Simulation summary

1. tetragonal SrSnO3 (I4/mcm), -1.5% biaxial strain in the (001) plane: rigid-ion Morse (force field) volume 13 Å³ per atom [measured: unstrained SrSnO3 (Pnma): volume 13.13 Å³/atom (diffraction)]
2. CsCl-type RuSi (Pm-3m), -1.2% uniaxial strain along [111]: r2SCAN meta-GGA volume 12 Å³ per atom
3. LaYCo (Immm, no. 71), 8 GPa: HSE06 hybrid DFT volume 23 Å³ per atom
4. CrSb<sub>2</sub>S<sub>6</sub> (C2/m, no. 12): r2SCAN+rVV10 volume 22 Å³ per atom
5. spinel Li<sub>2</sub>ZnCl<sub>4</sub>: r2SCAN meta-GGA volume 20 Å³ per atom [measured: volume 19.77 Å³/atom (diffraction)]
6. Cd<sub>3</sub>BeTe<sub>4</sub> (I-42m, no. 121): r2SCAN+rVV10 volume 31 Å³ per atom
7. La4Rh12B3As (Im-3m): r2SCAN meta-GGA volume 16 Å³ per atom
8. Ni2GeSi (P21/m), -2% biaxial strain in the (001) plane: r2SCAN meta-GGA volume 12 Å³ per atom
9. RbVO(PO<sub>4</sub>) (P2<sub>1</sub>2<sub>1</sub>2<sub>1</sub>, no. 19): r2SCAN+U volume 16 Å³ per atom [measured: volume 15.62 Å³/atom (296 K, diffraction)]
10. Ce16Cu2Zr3O40 (P-4): r2SCAN meta-GGA volume 13 Å³ per atom
11. Y5ScAg6 (Cmmm): r2SCAN meta-GGA volume 23 Å³ per atom
12. Ni<sub>2</sub>CrSe<sub>3</sub> (P2<sub>1</sub>/m, no. 11): r2SCAN+rVV10 volume 19 Å³ per atom
13. VW<sub>2</sub> (I4/mmm, no. 139): OFR2 volume 15 Å³ per atom
14. VAu (P4/mmm, no. 123), [001] axis strained uniaxially by +1.5%: DFT (PBEsol) volume 15 Å³ per atom
15. Y<sub>2</sub>MgAg (Fm-3m, no. 225): r2SCAN meta-GGA volume 26 Å³ per atom
16. MgHfGa6 (P4/mmm): r2SCAN meta-GGA volume 17 Å³ per atom
17. InAl3O6 (R32): r2SCAN meta-GGA volume 10 Å³ per atom
18. InGaY<sub>2</sub>N<sub>4</sub> (R3m, no. 160), [11-20] axis strained uniaxially by +3.6%: DFT (PBEsol) volume 16 Å³ per atom
19. La2NiMnO6 (Fm-3m): r2SCAN+U volume 11 Å³ per atom
20. GdIn<sub>3</sub> (Pm-3m, no. 221): DFT (PBEsol) volume 24 Å³ per atom
21. HfZrRh2As2 (P-4m2): PBEsol+U volume 18 Å³ per atom
22. Sr<sub>4</sub>Zn<sub>3</sub>Si (Pmm2, no. 25): DFT (PBEsol) volume 29 Å³ per atom
23. In<sub>3</sub>GaAs<sub>4</sub> (Pmm2, no. 25): r2SCAN meta-GGA volume 27 Å³ per atom
24. Ti<sub>4</sub>Ag (I4/mmm, no. 139): EAM (force field) volume 18 Å³ per atom